Calculated properties

Within r2SCAN, ordered BaSr1.5Ca0.5MgSi2O8 (P3m1, No. 156) is found to have an incompressibility of 111 GPa.
Within r2SCAN, NaCdInS3 (Cm, No. 8) is found to have a calculated energy gap of 1.74 eV.
Ta substituting for W in hP12-tungsten diboride (P63/mmc, No. 194) (1 in 16) was studied in HSE06, where its DOS near EF (about ±0.4 eV) equals 0.215 states/eV per atom.
Within r²SCAN+rVV10, C16H12N6Pd (P21/c) is found to have an E above hull of 231 meV/atom, a cohesive energy per atom of 5.22 eV per atom and a ρ of 1.90 g/cm^3.
SrPtZn2Al (Imm2) was studied in r2SCAN, where its density of states at the Fermi level with spin-orbit coupling equals 0.45 per eV per atom.
Sc(HCO2)3 (scandium(III) formate) (R-3c, No. 167) was studied in r²SCAN+rVV10, where its shear modulus of elasticity equals 11.0 GPa, its elastic modulus equals 28.8 GPa, its Poisson's ratio equals 0.31, its ρ equals 2.14 g/cm^3, its incompressibility K equals 20.6 GPa and its universal anisotropic index equals 4.6.
the (210) ordered Ga0.75Al0.25Sb surface (P-43m, No. 215) (terminated by half a layer of Ga over half a layer of Sb, Ga (out of GaAl) and 2 Sb, from the bulk band edges) was studied in r²SCAN+rVV10, where its E_vac − E_CBM equals 3.75 eV.
Within r²SCAN+rVV10, KHgCdCl5 (C2/c, No. 15) is found to have a mean Bader charge on potassium atoms of 0.88 e, a mean Bader charge on mercury atoms of 0.89 e, a mean Bader charge on cadmium atoms of 1.23 e and a mean Bader charge on chlorine atoms of -0.60 e.
KCaBiCl6 (P-31c, No. 163) was studied in strained cells' levels (r²SCAN, without spin-orbit coupling), where its electron deformation potential equals 2.0 eV.
LaYO2(CN2) (P3m1, No. 156) was studied in r2SCAN, where its E above hull equals 31 meV/atom, its cohesive energy per atom equals 6.75 eV per atom and its ρ equals 4.65 g/cm^3.
Within r2SCAN, YPdPt6Al4 (I-4m2, No. 119) is found to have an incompressibility of 186 GPa.
Within r2SCAN, CaLaCo4As4 (P4/mmm, No. 123) is found to have an incompressibility of 95 GPa.
Cu2CdSnSe2S2 (C2) was studied in r²SCAN + spin-orbit coupling (remark: The undoped crystal's own electrons and holes change the coefficient by 10 μV/K or more up to 10¹⁹ per cm³ at 300 K, up to 10²⁰ at 600 K and up to 10²⁰ at 900 K, and the second set's often at heavier doping and lower temperature too. Those values, of which some even have their sign reversed, hang on the gap, and on giving electrons and holes the same relaxation time. r2SCAN usually makes a gap too narrow. HSE06 gives these bands a gap of 0.83 eV), where its undoped electrical conductivity over relaxation time at 300 K equals 0.14 ×10¹⁸ per Ω m s, its undoped electrical conductivity over relaxation time at 600 K equals 0.94 ×10¹⁸ per Ω m s and its undoped electrical conductivity over relaxation time at 900 K equals 2.3 ×10¹⁸ per Ω m s.
Experimentally, GaAs (F-43m) has a volume of 22.59 Å³/atom (diffraction). SC16 gallium(III) arsenide was studied in r2SCAN, where its average volume per atom equals 21.1 Å^3/atom.
PtPdNiGa (Pmmm, No. 47) was studied in LDA (remark: doubtful: it includes the strain energy of another functional's geometry), where its heat of formation equals -0.42 eV per atom.
Within r²SCAN+rVV10 with HSE06 band edges, Dy substituting for Hg in Mg2HgTe3 (Cc, No. 9) (in the growth that favours it most) is found to have a formation energy with the Fermi level at midgap of 1.21 eV.
Within r2SCAN, Ta2VB2 (P4/mbm) is found to have an average volume per atom of 11.6 Å^3/atom.
MoGeSi (P4/mmm, No. 123) was studied in r2SCAN, where its ρ equals 7.67 g/cm^3, its cohesive energy per atom equals 4.98 eV per atom and its DOS at EF equals 0.084 per eV per atom.
Positive charge carriers (holes) in SmAuSn (P63mc, No. 186) was studied in r²SCAN + spin-orbit coupling (remark: The undoped crystal's own electrons and holes change the coefficient by 10 μV/K or more up to 10²⁰ per cm³ at 300 K, up to 10²⁰ at 600 K and up to 10²⁰ at 900 K, and the second set's often at heavier doping and lower temperature too. Those values, of which some even have their sign reversed, hang on the overlap, and on giving electrons and holes the same relaxation time. r2SCAN can close a real gap. In the DFT code and without spin-orbit coupling, HSE06 gives these bands no gap), where its maximum PF/τ at 300 K equals 0.68 ×10¹⁰ W/(m K² s), its maximum PF/τ at 600 K equals 1.3 ×10¹⁰ W/(m K² s) and its maximum PF/τ at 900 K equals 4.3 ×10¹⁰ W/(m K² s).
Na4Ga3Si3O12Br (P-43n) was studied in r2SCAN, where its maximum phonon frequency equals 1055 cm-1, its average phonon frequency equals 409 cm-1, its Debye temperature from the first moment of the phonon density of states equals 784 K, its largest gap in the phonon spectrum equals 257 cm-1, its ZPVE equals 76.0 meV/atom and its constant-volume specific heat capacity at 298 K equals 0.627 J/g·K.
BaAgZnF6 (C2, No. 5) was studied in r²SCAN and HSE06 (remark: signs depend on the cell's orientation), where its e34 coefficient equals -0.06 C/m² and its e36 coefficient equals 0.49 C/m².
Cs4AuCuAs2 (C2/m) (-1.5% uniaxial strain along [100]) was studied in r2SCAN, where its lowest Γ-point phonon frequency excluding acoustic modes (imaginary reported as negative) equals 33.41 cm-1, its average ε∞ equals 6.317 and its mean long-wavelength refractive index equals 2.513.
ScSbO4 (P21/c) (at 600 K) was studied in r2SCAN, where its median mean free path Λ of thermal energy carriers equals 27 nm, its median velocity of the phonons responsible for heat conduction equals 4.1 km s⁻¹ and its τ_median of heat-conducting phonons equals 5.8 ps.
Within PBEsol, ScAu5 (P4/mmm) (on the lattice of YAu5) is found to have a ρλ figure of merit for c-axis transport of 13.78 10⁻¹⁶ Ω m².